{"formula": "Hf3Fe4Ge2Si2", "sg": "Immm", "xc": "DFT-r2SCAN", "states at the Fermi level [per eV per atom]": 0.49}
{"formula": "coesite (silicon dioxide)", "xc": "DFT-r2SCAN", "mean Bader basin volume (Si) [Å³]": 2.7, "mean Bader basin volume (O) [Å³]": 15.8}
{"formula": "tetragonal Sr2TiO4(001) on cubic Na2S(111)", "xc": "r2SCAN+rVV10", "work of separation [J/m²]": 0.70, "shortest distance across [Å]": 2.24, "interface dipole [eV]": 0.19}
{"formula": "P4/nmm AgLaOS(001) on Immm Sr2PdO3(001)", "xc": "r2SCAN+rVV10", "work of separation [J/m²]": 0.93, "shortest distance across [Å]": 2.22, "interface dipole [eV]": 1.49}
{"formula": "Ta5Mo3", "sg": "C2/m", "xc": "DFT-r2SCAN", "electrons per atom (filled shells, Ta 5d)": 3.9, "band centre from the Fermi level (filled shells, Ta 5d) [eV]": -1.99, "electrons per atom (filled shells, Mo 4d)": 5.3, "band centre from the Fermi level (filled shells, Mo 4d) [eV]": -2.06}
{"formula": "Al0.0625Ga0.9375N/In0.3125Ga0.6875N on ZnO(0001)", "xc": "HSE06 + spin-orbit coupling", "electron barrier from the first layer into the second [eV]": -0.811, "theoretical first layer's gap [eV]": 3.141, "theoretical second layer's gap [eV]": 1.977}
{"formula": "wurtzite ZnTe", "sg": "P63mc", "xc": "DFT-r2SCAN", "lattice constant a [Å]": 4.313, "lattice constant c [Å]": 7.097, "density [g/cm³]": 5.606, "mean distance to the nearest neighbour [Å]": 2.647, "experiment": "a = 4.31, c = 7.09 Å (hexagonal high-temperature form, high-temperature form, above 430 C); ZnTe (zincblende, F-43m): density = 5.6 g/cm³ (300 K)"}
{"formula": "Ge1 N2 Sb1 Ti4", "sg": "P-6m2", "xc": "DFT-r2SCAN", "width of hyperbolic range [eV]": 0.00, "mean interband ε2 from 800 to 2500 nm": 36}
{"formula": "Au1 La1 S2", "sg": "C2/m", "xc": "r2SCAN+rVV10", "energy of formation [eV per atom]": -1.50}
{"formula": "Au6 Hf2 In1", "sg": "C2/m", "xc": "DFT-r2SCAN", "colour CIELAB (L*)": 78, "colour CIELAB (a*)": 1, "colour CIELAB (b*)": 2, "colour CIELAB (C*)": 2}
{"formula": "F8 Mn1 Sr1 Zn2", "sg": "I-4", "xc": "r2SCAN+U", "mean Bader basin volume (Sr) [Å³]": 15.4, "mean Bader basin volume (Zn) [Å³]": 9.9, "mean Bader basin volume (Mn) [Å³]": 10.0, "mean Bader basin volume (F) [Å³]": 13.7}
{"formula": "cubic GaSb(110) on tetragonal InGaSb2(112) [zincblende (110)], coincidence cell 2", "xc": "r2SCAN+rVV10", "work of separation [J/m²]": 1.27, "shortest distance across [Å]": 2.65, "interface dipole [eV]": 0.07}
{"formula": "Al2 Ba7 O19 Sc6", "sg": "P6_3/mmc", "xc": "DFT-r2SCAN", "density [g/cm³]": 5.13}
{"formula": "diindium tritelluride", "sg": "Imm2", "case": "n-type carriers", "xc": "r2SCAN + spin-orbit coupling", "remark": "The undoped crystal's own electrons and holes change the coefficient by 10 μV/K or more up to 10¹⁹ per cm³ at 900 K, and the second set's often at heavier doping and lower temperature too. Those values hang on the gap, and on giving electrons and holes the same relaxation time. r2SCAN usually makes a gap too narrow. HSE06 gives these bands a gap of 0.86 eV", "Seebeck coefficient at 300 K (doping 1e+18 per cm³) [μV/K]": -223, "Seebeck coefficient at 300 K (doping 1e+19 per cm³) [μV/K]": -96, "Seebeck coefficient at 300 K (doping 1e+20 per cm³) [μV/K]": -98, "Seebeck coefficient at 300 K (doping 1e+21 per cm³) [μV/K]": -43}
{"formula": "Ba1 Mg2 O8 P2", "sg": "R-3", "xc": "DFT-r2SCAN", "mean Bader basin volume (Ba) [Å³]": 24.4, "mean Bader basin volume (Mg) [Å³]": 4.5, "mean Bader basin volume (P) [Å³]": 2.8, "mean Bader basin volume (O) [Å³]": 14.8}
{"formula": "tetragonal potassium dioxide", "sg": "I4/mmm", "xc": "HSEsol", "energy of formation [eV per atom]": -0.85, "experiment": "formation enthalpy = -284.9 kJ/mol (298.15 K, National Bureau of Standards evaluation of measured thermochemical data)"}